DFT results

| Formula | Symmetry | System | experiment | Theory | Cell volume per atom [Å³ per atom] |
|---|---|---|---|---|---|
| Ba2Pt6ZnGe | C2/m | - | - | r2SCAN | 21.9 |
| KFe$_3$Mo$_2$O$_{11}$ | P321, no. 150 | - | - | r²SCAN+U | 14.9 |
| BaMgF4 | Cmc21 | - | volume 14.47 Å³/atom (150 K, diffraction) | r²SCAN+rVV10 | 14.2 |
| CsKTlGaPb$_2$ | Pmm2, no. 25 | 1:1 superlattice | - | r2SCAN | 37.8 |